Computed values

amorphous Si54Y40B6 oxide by r2SCAN+rVV10 (remark: a learned potential made the glass) → vL 5.37 km s⁻¹, transverse speed of sound 2.94 km s⁻¹
V2AlC MAX phase (P63/mmc) by AM05 → vL 8.65 km s⁻¹, transverse sound velocity vt 5.35 km s⁻¹, Debye temperature TD 773 K; vs lab value: longitudinal speed of sound 7.989 km/s (polycrystal, ultrasonic speeds of sound), transverse speed of sound 4.913 km/s (polycrystal, ultrasonic speeds of sound), Debye temperature 681 K (211 MAX phase, calorimetric)
Ti3AlC2 (P63/mmc) by rVV10 → vL 8.80 km s⁻¹, transverse sound velocity vt 5.48 km s⁻¹, Debye temperature TD 767 K; vs lab value: longitudinal speed of sound 8.88 km/s (polycrystal, ultrasonic pulse-echo), transverse speed of sound 5440 m/s (312 MAX phase), Debye temperature 765 K (312 MAX phase, calorimetric)
m-GaTe by r2SCAN+D3 → vL 2.82 km s⁻¹, transverse sound velocity vt 1.65 km s⁻¹, Debye temperature TD 164 K; vs lab value: Debye temperature 158 K (monoclinic)
ThCr2Si2-type BaPd2As2 (I4/mmm) by PBEsol → vL 3.99 km s⁻¹, transverse sound velocity vt 2.13 km s⁻¹, Debye temperature TD 257 K; vs lab value: BaPd2As2 (ThCr2Si2-type tetragonal, I4/mmm): Debye temperature 144 K (single crystal, calorimetric, specific heat)
zinc blende AlP (F-43m) by BEEF-vdW → vL 8.04 km s⁻¹, transverse sound velocity vt 4.61 km s⁻¹, Debye temperature TD 550 K; vs lab value: Debye temperature 687 K (300 K)
half-Heusler MnNiSb (F-43m) by PBE+D3 → vL 4.98 km s⁻¹, transverse sound velocity vt 2.62 km s⁻¹, Debye temperature TD 342 K; vs lab value: Debye temperature 312 K (bulk, from wave vector dependent scattering, inelastic neutron scattering)